Crystal	Space group	Case	Theory	Result	experiment
AlB$_3$P$_4$	P$\bar{4}$3m, no. 215	-	HSE06@PBE	calculated VBM–CBM gap 1.63 eV	-
NaKSb$_2$S$_4$	P2$_1$, no. 4	-	r2SCAN+rVV10	crystallographic density D$_x$ 3.48 g cm⁻³; formation energy with respect to competing phases 28 meV atom⁻¹; cohesive energy 3.31 eV atom⁻¹	-
Ru$_2$ThP$_2$	I4/mmm, no. 139	-	r2SCAN	total magnetic moment per atom 0.00 μ_B/atom	-
anti-Ruddlesden–Popper Ba4As2O	I4/mmm	-	r2SCAN+rVV10	crystallographic density D$_x$ 5.23 g cm⁻³; formation energy with respect to competing phases -26 meV atom⁻¹; cohesive energy 4.36 eV atom⁻¹	-
vacancy-ordered double perovskite PtRb$_2$Br$_6$	-	-	HSEsol	total magnetic moment per atom 0.00 μ_B/atom	-
α-Ti	P63/mmc	+0.8% biaxial strain in the (0001) plane	PBEsol	mean density of states in a window of roughly ±0.2 eV centred on E$_F$ 1.068 states/eV per atom; mean magnitude of the group velocity on the Fermi surface 2.747 10⁵ m/s; free-carrier plasma energy averaged over all directions 3.961 eV; in-plane Drude plasma frequency 3.975 eV; ω$_p$ ∥ c 3.932 eV; mean ρ$_0$ × λ over crystal directions 11.33 10⁻¹⁶ Ω m²	unstrained Ti (P63/mmc): plasma energy 2.52 eV (Drude fit by eye to infrared optical constants)
YLaO$_3$	P$\bar{6}$m2, no. 187	-	LDA	volume 19.8 Å³/atom	-
CdS	Pm$\bar{3}$n, no. 223	-	r2SCAN	heat of formation -0.70 eV atom⁻¹	CdS (α (hexagonal), P63mc): formation enthalpy -162 kJ/mol (298 K)
tetragonal TlInSe2	I4/mcm	-	LDA	lowest zone-center optical phonon frequency (negative if imaginary) 14.64 cm^-1	-
AlBe$_2$B$_2$	I4/mmm, no. 139	-	r2SCAN	calculated VBM–CBM gap 0.00 eV	-
PtS2	P-3m1	sheet, 2 layers	PET-OMat-S+D3(BJ) (machine-learned potential)	cleaving energy 0.63 J/m²	-
RbBr$_3$	R$\bar{3}$m, no. 166	-	r2SCAN	optical dielectric constant 3.55; lowest Γ-point optical vibrational wavenumber 50 cm^-1; highest phonon frequency at Γ with the non-analytical term correction 235 cm^-1	-
InBr	Cmcm, no. 63	-	r2SCAN	low-frequency dielectric constant 54.8	static permittivity 34.7
AgO	Cccm, no. 66	-	r2SCAN	total magnetic moment per atom 0.00 μ_B/atom	-
CsAsO$_3$	Pbcm, no. 57	-	PBE	crystallographic density D$_x$ 3.48 g cm⁻³; formation energy with respect to competing phases -43 meV atom⁻¹; cohesive energy 4.13 eV atom⁻¹	-
InBiTe$_3$	R3m, no. 160	-	derived from perturbation theory for the dielectric response (r2SCAN)	maximum principal refractive index n$_{max}$ 4.53; average Born effective charge of In 4.81 e	-
BeCu$_2$SiSe$_4$	I$\bar{4}$2m, no. 121	-	r2SCAN	crystallographic density D$_x$ 5.06 g cm⁻³; formation energy with respect to competing phases 37 meV atom⁻¹; cohesive energy 3.77 eV atom⁻¹	-
CuTe2	Pnnm	-	r2SCAN+rVV10	volume 24.6 Å³/atom	-
LiAs	P2$_1$/c, no. 14	-	an optimally tuned hybrid (PBE-based)	tuned percentage of short-range HF exchange 23.1 %; WF spread Ω for the orbital used to tune the hybrid 3.52 Å²	-
LaLiO$_2$	P4/mmm, no. 123	-	r2SCAN+rVV10	heat of formation -2.95 eV atom⁻¹	-
Si$_2$H$_6$Te	P$\bar{1}$, no. 2	species: H2 SiH4, start: crystal	r2SCAN+D4	ΔE for H$_2$ release -0.01 eV per molecule; first-stage gravimetric H$_2$ release capacity 2.83 %; first-stage gravimetric SiH$_4$ release capacity 22.6 %	-
Hg$_6$PF$_9$Te$_4$	I4/m, no. 87	gap: HSE06, wavelength: 589, thickness: 500	r2SCAN with spin-orbit coupling, by independent particles and with the shift to HSE06's gap, at long wavelengths	index of refraction n(λ → ∞) at the independent-particle level with spin-orbit effects 2.24; independent-particle birefringence in the long-wavelength limit including SOC 0.011	-
rhombohedral neodymium iron borate	R32	-	r2SCAN+U	volume 10.2 Å³/atom	volume 10.07 Å³/atom (diffraction)
RbCoF4	P4/mmm	-	r2SCAN+U fit to orders, Monte Carlo	Néel point from a spin-model fit to magnetic orders 287 K	-
Fe$_3$Sr$_8$N$_8$	C2/m, no. 12	-	PBE	crystallographic density D$_x$ 4.50 g cm⁻³; formation energy with respect to competing phases 27 meV atom⁻¹; cohesive energy 4.30 eV atom⁻¹; density of states at the Fermi energy 0.28 per eV per atom	-
rock-salt InSb	Fm$\bar{3}$m, no. 225	-	LDA	mean density of states in a window of roughly ±0.2 eV centred on E$_F$ 0.632 states/eV per atom; mean magnitude of the group velocity on the Fermi surface 10.11 10⁵ m/s	-
SnHfSe$_4$	C2/m, no. 12	sheet, 2 monolayers	PBE+D3(BJ)	cleaving energy 0.39 J/m²	-
TiFeO$_3$	P1, no. 1	-	r2SCAN+U	formation energy with respect to competing phases 38 meV atom⁻¹	-
Sn$_2$NiLi$_2$	I4$_1$/amd, no. 141	-	r2SCAN	electrical resistivity of a square nanowire 8 nm wide at 300 K (r2SCAN) 22.0 micro-ohm cm	-
AuLiSe	Fddd, no. 70	-	r2SCAN+rVV10	volume 21.0 Å³/atom	-
Y2C	R-3m	+1.5% uniaxial strain along [0001]	r2SCAN	mean density of states in a window of roughly ±0.2 eV centred on E$_F$ 0.779 states/eV per atom; mean magnitude of the group velocity on the Fermi surface 2.354 10⁵ m/s; free-carrier plasma energy averaged over all directions 2.380 eV; in-plane Drude plasma frequency 2.740 eV; mean ρ$_0$ × λ over crystal directions 21.18 10⁻¹⁶ Ω m²; basal-plane ρλ 16.25 10⁻¹⁶ Ω m²	-
ordered Cd$_{0.2}$Zn$_{0.8}$	P$\bar{3}$m1, no. 164	-	r2SCAN	crystallographic density D$_x$ 7.59 g cm⁻³; formation energy with respect to competing phases 80 meV atom⁻¹; cohesive energy 1.31 eV atom⁻¹; density of states at the Fermi energy 0.23 per eV per atom	-